HSE06 hybrid DFT gives Ba2CaCu2MoO8 in P4/mmm a maximum absolute local magnetic moment on Cu (atomic-sphere integration) of 0.64 μ_B. r2SCAN meta-GGA predicts that AgBRh2 in R-3m has a n(Rh 4d) per atom summed over filled states of 8.3, a band center ε_4d − EF of occupied Rh states of -2.70 eV, a n(Ag 4d) per atom summed over filled states of 9.8, a band center ε_4d − EF of occupied Ag states of -4.37 eV, a n(B 2p) per atom summed over filled states of 2.2 and a band center ε_2p − EF of occupied B states of -4.86 eV. a hybrid's calculation of manganese's light (HSE06 ΔSCF on r2SCAN+U's structure, scaled to measurement) predicts that AgF6KMg2 in P4/mmm has a photon energy of Mn(II) emission of 2.078 eV. r2SCAN+rVV10 with HSE06 band edges predicts that Li_Cd in AgCdInS3 in Cm (growth conditions most conducive to defect formation) (remark: further charges may be stable) has a formation energy (EF = Eg/2) of 0.30 eV. PBEsol on HSE06 bands + spin-orbit coupling predicts that electrons in ferroelectric LiTaO3 in R3c has a carrier drift mobility in the a direction at 300 K of 7.7 cm²/(V s) and a carrier drift mobility in the c direction at 300 K of 18 cm²/(V s). r2SCAN with HSE06 band edges gives Mg_Al in CuAu-ordered copper aluminum disulfide (remark: further charges may be stable) a N_unpaired (q = 0) of 1 and a N_unpaired (q = -1) of 0.00. DD-RSH-CAM predicts that Se vacancy in CdGaSbSe in R3m has a transition level ε(2+/0) measured from the VBM of 0.36 eV and a transition level ε(2+/0) measured down from the CBM of 0.78 eV. optB86b-vdW predicts that CsCu2I3 in Cmcm has a computed E_gap of 1.85 eV.